Calculated properties

In the lab, bulk Al2O3 (α (corundum), R-3c) shows a band gap of 9.0 eV (approximate value).
Task: estimate the r²SCAN result for a (110) slab of Al$_2$O$_3$ [C2/c, No. 15] (9.3 Å thin film).
Answer: computed E$_g$ (direct) 4.461 eV

Q: What does r2SCAN+rVV10 give for NbAsSe$_5$ [P2$_1$/m, No. 11]?
A: The formation energy is -0.48 eV per atom.

Task: estimate the PBEsol result for SnSc$_2$Te [C2/m, No. 12] (remark: doubtful: it relaxed to a cell whose proportions differ from the given one's by over 8%).
Answer: computed band gap 0.00 eV

Task: estimate the r²SCAN result for the (010) surface of SrRuO3 [Pnma].
Answer: r2SCAN-calculated hydrogen adsorption energy ΔE_H -0.92 eV, r²SCAN adsorption energy of CH$_3$ 0.15 eV and r²SCAN adsorption energy difference ΔE_H − ΔE_CH$_3$ -1.07 eV

Q: What does r2SCAN+rVV10 give for ordered SnSb$_{0.8}$As$_{0.2}$ [I4/mmm, No. 139]?
A: The Re ε$_r$ at 633 nm wavelength is -34 and the imaginary part of the relative permittivity at 633 nm is 27.

Task: estimate the r²SCAN result for Sn$_5$Cu$_2$La$_4$ [C2/m, No. 12].
Answer: ε$_2$^inter(0.5 eV) 61, ε$_2$^inter(0.75 eV) 36, ε$_2$^inter(1 eV) 26, ε$_2$^inter(1.25 eV) 28, ε$_2$^inter(1.5 eV) 24 and ε$_2$^inter(2 eV) 23

Q: What does r2SCAN+SOC give for hole-type charge carriers in ScLa$_2$SbO$_7$ [Imma, No. 74]?
A: The maximum power factor divided by relaxation time at 300 K is 7.3 ×10¹⁰ W/(m K² s), the maximum power factor divided by relaxation time at 600 K is 15 ×10¹⁰ W/(m K² s) and the maximum power factor divided by relaxation time at 900 K is 19 ×10¹⁰ W/(m K² s).

Task: estimate the r²SCAN result for RhNiY$_2$ [P4/mmm, No. 123].
Answer: formation energy -0.59 eV per atom

Task: estimate the G0W0+BSE result for LaScAl2O6 [P-3m1] (+0.5% uniaxial strain along [11-20]) (remark: doubtful).
Answer: binding energy E$_b$ of the lowest-energy direct exciton 0.635 eV and E$_{opt}$ (first bright exciton) 4.990 eV

Q: What does HSE06 give for the (110) surface of Ba7SrTi8O24 [I4mm] (ending in half a plane of O over Ba4Ti4O4, from the bulk band edges)?
A: The CBM depth below vacuum is 3.79 eV.

Q: What does r2SCAN+rVV10 with HSE06 band edges give for W on Nb's site in KCu2NbSe4 [Ama2] (in the growth that favours it most)?
A: The E$_{form}$ at the VBM (q = +1) is -0.51 eV, the E$_{form}$ at the VBM (q = 0) is 0.85 eV and the E$_{form}$ at the VBM (q = -1) is 2.94 eV.

Experiment gives Sr (Fm-3m) a shear modulus of 6.03 GPa (α (A1), 298 K), a Young's modulus of 15.7 GPa (fcc, 300 K, annealed), a Poisson's ratio of 0.28 (fcc, polycrystal, derived from measured elastic moduli), a C11 of 14.7 GPa (single crystal, 298 K) and a C12 of 12.04 GPa (from measured phonon spectra).
Q: What does optB88-vdW give for Sr [Fm-3m, No. 225]?
A: The shear modulus (isotropic average) is 7.36 GPa, the Young's modulus (isotropic average) is 18.5 GPa, the isotropic Poisson's ratio is 0.259, the elastic modulus C$_{11}$ is 15.8 GPa, the elastic modulus C$_{12}$ is 11.4 GPa and the elastic modulus C$_{13}$ is 11.4 GPa.

Q: What does r²SCAN give for ordered Mg$_{0.125}$Zn$_{0.875}$O [Cm, No. 8]?
A: The C46 is -0.2 GPa.

Q: What does r²SCAN give for PtIrB [Fdd2, No. 43]?
A: The N(E$_F$) including spin-orbit coupling is 0.45 per eV per atom and the atomization energy per atom with SOC is 6.13 eV per atom.

Task: estimate the r2SCAN+rVV10 result for Bi$_4$Te$_3$ [R-3m, No. 166].
Answer: reflectivity at 450 nm 75 %, reflectivity at 550 nm 70 %, reflectivity at 633 nm 65 % and reflectivity at 650 nm 65 %

Task: estimate the r2SCAN shifted to the HSE06 gap result for TlScC$_2$O$_6$ [C2/c, No. 15].
Answer: photon energy hν at the 1 per micron onset of direct absorption 5.65 eV, computed offset of the absorption onset above the band gap 0.33 eV, photon energy hν at the 10 per micron onset of direct absorption 6.05 eV, absorption coefficient at 589 nm from direct transitions 0.00 per μm and η$_{max}$ of an ideal 0.5 μm thick solar cell (direct transitions only) 0.0 %